DFT results

compound; symmetry; case; theory; remark; result; expt.
PaVSiO6; P312; -; r²SCAN; -; formation energy from the elements -3.2 eV per atom; -
C16H20N2O6; P-1; -; HSE; -; "calculated smallest valence-to-conduction band separation at the same k-point 4.42 eV; calculated energy gap including spin-orbit interaction 4.40 eV"; -
YHfAl4 intermetallic; F-43m; -; r²SCAN; -; "C_abs/V of a small sphere in water (400–700 nm) 11 μm²/μm³; C_abs/V of a small sphere in water (700–1350 nm) 3.0 μm²/μm³"; -
alpha-aluminium hydride; -; at 20 GPa; DFT-LDA; -; me* 0.32 m_0; -
perovskite potassium trifluorozincate; Pm-3m; -; r²SCAN; -; average volume per atom 13 A^3/atom; volume 13.29 Å³/atom (diffraction)
lanthanum yttrium sulfide (LaY3S6); P21/m; (30-1) surface plane; r²SCAN; -; E_surf 0.6 J/m^2; -
hafnium tin selenide (HfSn4Se10); P-3m1; +1.5% biaxial strain in the (0001) plane; rev-vdW-DF2; doubtful: the gap is so narrow that the bands may be inverted; reciprocal of the direction-averaged inverse hole effective mass 0.489 m_0; -
SrCr2NiF8; Cmmm; -; GGA-PBEsol; -; magnetic moment 0.7 μB per atom; -
monolayer α-In2Se3 (tetrahedral In down) on Cu(100); -; -; r2SCAN+rVV10; -; "unrelaxed work of adhesion 0.775 J/m^2; height of the monolayer above the substrate surface 2.35 Å; work function Φ of the contact 4.67 eV; sheet-induced vacuum level shift 0.921 eV"; -
As1 Ga4 P2 Sb1; P3m1; -; HSE; -; calculated electronic band gap 0.3 eV; -
W2MoPt intermetallic; P4/mmm; -; PBEsol+DMFT; -; "largest paramagnetic-state d-shell local moment at long times 0.107 Bohr magnetons; largest equal-time local magnetic moment of any d shell 1.737 Bohr magnetons; effective mass enhancement 1.036"; -
orthorhombic cesium lead tribromide; -; -; r2SCAN+rVV10; -; "average self-force constant of Cs 27 N/m; average self-force constant of Pb 64 N/m; average self-force constant of Br 37 N/m"; -